Ca2CoNi3 (space group C2/m, no. 12) (uniaxial strain ε = +3.6% along [010]) was studied in PBEsol+DMFT, where its γ equals 25.440 mJ/(mol K²).

Within PBEsol+DMFT, LaNiCuSi2 (space group P4/nmm, no. 129) is found to have a γ of 4.520 mJ/(mol K²).

NiGe3S2Te2 (space group R-3m, no. 166) (in the unit cell of SnGe3S2Te2) was studied in PBEsol+DMFT, where its γ equals 18.640 mJ/(mol K²).

In experiments on B (phase not stated) at ambient pressure, the linear thermal expansion coefficient is 5 10⁻⁶/K (273 to 373 K), the linear thermal expansion coefficient is 5 10⁻⁶/K (296 K, boron fibre, density 2.4 g/cm3) and the heat capacity is 11.4 J/(mol K) (273 to 373 K, mean over 0 to 100 C). In experiments on B (β, R-3m) at ambient pressure, the linear thermal expansion coefficient is 5 10⁻⁶/K (273 to 373 K) and the Grüneisen parameter is 1 (high-temperature limit, thermal expansion data). alpha-rhombohedral B (under 7.5 GPa) was studied in DFT (r2SCAN), where its wavenumber of the lowest-lying optical phonon at the Brillouin zone centre (negative if imaginary) equals 501.6 cm^-1, its linear CTE α_avg (300 K) equals 2.949 ppm/K, its linear thermal expansion coefficient perpendicular to the c axis at 300 K equals 3.172 ppm/K, its linear thermal expansivity along c at 300 K equals 2.502 ppm/K, its overall Grueneisen parameter (T = 300 K) equals 0.875 and its heat capacity at constant pressure (300 K) equals 10.39 J/(mol K).

Within DFT (PBEsol), PtRh (space group R-3m, no. 166) is found to have a wavenumber of the lowest-lying optical phonon at the Brillouin zone centre (negative if imaginary) of 127.1 cm^-1, a linear CTE α_avg (300 K) of 8.008 ppm/K, a linear thermal expansion coefficient perpendicular to the c axis at 300 K of 7.848 ppm/K, a linear thermal expansivity along c at 300 K of 8.329 ppm/K, an overall Grueneisen parameter (T = 300 K) of 2.427 and a heat capacity at constant pressure (300 K) of 50.76 J/(mol K).

Within PBEsol+DMFT, Sc3Rh3Ge2Si (space group P-62m, no. 189) is found to have a γ of 8.838 mJ/(mol K²).

Within r2SCAN+rVV10, CH4CsN3 (space group Pnma, no. 62) is found to have a vibrational entropy at 50 K of 24.3 J/(mol K), a vibrational entropy at 100 K of 57.6 J/(mol K), a vibrational entropy at 200 K of 104.4 J/(mol K), a vibrational entropy at 298 K of 141.3 J/(mol K), a vibrational entropy at 600 K of 227.7 J/(mol K) and a vibrational entropy at 1000 K of 311.4 J/(mol K).

SrSi2 (space group P4_332, no. 212) was studied in DFT (PBEsol), where its linear CTE α_avg (300 K) equals 11.14 ppm/K, its overall Grueneisen parameter (T = 300 K) equals 1.295, its heat capacity at constant pressure (300 K) equals 68.49 J/(mol K) and its 298.15 K entropy equals 91.86 J/(mol K).

When Gd2O3 (Ia-3) is measured, the volume is 15.70 Å³/atom (diffraction), the density is 7.62 g/cm³ (cubic bixbyite), the bulk modulus is 134 GPa (C-type cubic, B0' fixed at 4) and the heat capacity is 106.7 J/(mol K) (298.15 K). Within DFT (r2SCAN), Gd2O3 (space group Ia-3) is found to have a volume V at T = 300 K of 15.89 Å³ per atom, a crystal density (300 K) of 7.58 g/cm³, a bulk modulus K_0 in the static approximation of 142 GPa, a volumetric elastic modulus at 0 K of 139 GPa, a volumetric elastic modulus at 300 K of 137 GPa and an isobaric heat capacity at 300 K of 105.0 J/(mol K).

Ti2WAl (space group P4/mmm, no. 123) was studied in DFT (r2SCAN), where its E_hull equals 0.0 meV/atom, its cohesive energy equals 5.53 eV atom⁻¹, its D(E_F) equals 0.53 per eV per atom, its bare Sommerfeld coefficient equals 5.04 mJ/(mol K²), its ρ equals 7.90 g/cm³ and its formation enthalpy with spin-orbit coupling equals -0.283 eV atom⁻¹.

Y2Co2Te (space group P63/mmc) was studied in DFT (r2SCAN), where its E_hull equals 0.0 meV/atom, its cohesive energy equals 4.73 eV atom⁻¹, its D(E_F) equals 0.36 per eV per atom, its bare Sommerfeld coefficient equals 4.30 mJ/(mol K²), its ρ equals 6.29 g/cm³ and its formation enthalpy with spin-orbit coupling equals -0.733 eV atom⁻¹.

Within DFT (r2SCAN), Ti2MoZn (space group P4/mmm) is found to have an E_hull of 0.0 meV/atom, a cohesive energy of 4.33 eV atom⁻¹, a D(E_F) of 0.92 per eV per atom, a bare Sommerfeld coefficient of 8.72 mJ/(mol K²) and a ρ of 6.81 g/cm³.